## BaP2O6 (P212121, 36 atoms per cell, 293 K, diffraction)
Measured results
cell volume V: 502.2 Å³, or 13.95 Å³ per atom

## Cr2B3 (Cmcm, 20 atoms per cell, powder, X-ray diffraction)
Measured results
cell volume V: 161.5 Å³, or 8.07 Å³ per atom

## LuSF (hexagonal β, P63/mmc, Z = 4, powder, X-ray diffraction)
Measured results
cell volume V: 223.4 Å³, or 18.62 Å³ per atom

## Cs2NiP2S6 (P21/c, 22 atoms per cell, diffraction)
Measured results
cell volume V: 579.6 Å³, or 26.35 Å³ per atom

## CuC2N4H3S (P21/c, Z = 4, 296 K, diffraction)
Measured results
cell volume V: 490.5 Å³, or 11.15 Å³ per atom

## CsUTe6 (Pnma, Z = 8, single crystal, 113 K, single-crystal X-ray diffraction)
Measured results
cell volume V: 2301 Å³, or 35.95 Å³ per atom

## Nb3Rh (Pm-3n, Z = 2, diffraction)
Measured results
cell volume V: 133.8 Å³, or 16.73 Å³ per atom

## ErNi2B2C (tetragonal, I4/mmm, Z = 2, single crystal, 11B-enriched, approximate)
Measured results
cell volume V: 128.6 Å³, or 10.72 Å³ per atom

## C8H9ClN4O (P-1, 46 atoms per cell, 120 K, diffraction)
Measured results
cell volume V: 455.4 Å³, or 9.90 Å³ per atom

## ZnSe (cubic, F-43m, Z = 4)
Measured results
cell volume V: 182 Å³, or 22.75 Å³ per atom

## CaMoO4 (tetragonal scheelite, I41/a, 24 atoms per cell, powder XRD)
Measured results
cell volume V: 312.7 Å³, or 13.03 Å³ per atom

## CrVO4 (Cmcm, 24 atoms per cell)
Measured results
cell volume V: 276.4 Å³, or 11.52 Å³ per atom

## MnS (wurtzite, P63mc, Z = 2, 298 K, X-ray diffraction)
Measured results
cell volume V: 88.95 Å³, or 22.24 Å³ per atom

## PH6CN3F6 (R-3m, hexagonal axes, Z = 6, diffraction)
Measured results
cell volume V: 1015 Å³, or 9.95 Å³ per atom

## ThSiO4 (I41/amd, 24 atoms per cell, diffraction)
Measured results
cell volume V: 322.4 Å³, or 13.43 Å³ per atom

## SrAuSb (P63/mmc, 6 atoms per cell, single crystal, powder XRD)
Measured results
cell volume V: 164.8 Å³, or 27.46 Å³ per atom

## CsCeS2 (α-NaFeO2 type, R-3m, hexagonal axes, Z = 3, X-ray diffraction)
Measured results
cell volume V: 377.4 Å³, or 31.45 Å³ per atom

## CeP (rock-salt, Fm-3m, Z = 4)
Measured results
cell volume V: 205.4 Å³, or 25.67 Å³ per atom

## AlP3H2O10 (P21/c, 64 atoms per cell, diffraction)
Measured results
cell volume V: 704.8 Å³, or 11.01 Å³ per atom

## C4HBr2O2 (C2/m, 36 atoms per cell, 293 K, diffraction)
Measured results
cell volume V: 579.3 Å³, or 16.09 Å³ per atom

## Fe16N2 (α'', I4/mmm, 18 atoms per cell)
Measured results
cell volume V: 206.5 Å³, or 11.47 Å³ per atom

## ZrPbO3 (Pbam, Z = 8, 100 K, diffraction)
Measured results
cell volume V: 570.9 Å³, or 14.27 Å³ per atom

## Na3Li3Sc2F12 (garnet, Ia-3d, Z = 8)
Measured results
cell volume V: 2004 Å³, or 12.52 Å³ per atom

## K3HSe2O8 (C2/c, 56 atoms per cell, diffraction)
Measured results
cell volume V: 869.4 Å³, or 15.53 Å³ per atom

## TbNiAl (ZrNiAl type, P-62m, 9 atoms per cell)
Measured results
cell volume V: 164.7 Å³, or 18.30 Å³ per atom

## Ba4I6O (P63mc, Z = 2, 150 K, diffraction)
Measured results
cell volume V: 855.5 Å³, or 38.89 Å³ per atom

## VRu (Pm-3m, Z = 1, diffraction)
Measured results
cell volume V: 26.73 Å³, or 13.37 Å³ per atom

## Ag2NClO3 (Pnma, 28 atoms per cell, diffraction)
Measured results
cell volume V: 424.9 Å³, or 15.18 Å³ per atom

## KPO3 (P21/c, Z = 12, diffraction)
Measured results
cell volume V: 952 Å³, or 15.87 Å³ per atom

## BaTiO3 (Amm2, 10 atoms per cell, diffraction)
Measured results
cell volume V: 128.5 Å³, or 12.85 Å³ per atom

## ZnS (sphalerite, F-43m, 8 atoms per cell)
Measured results
cell volume V: 159 Å³, or 19.87 Å³ per atom

## Na2PtC2 (P-3m1, Z = 1, powder)
Measured results
cell volume V: 91.4 Å³, or 18.28 Å³ per atom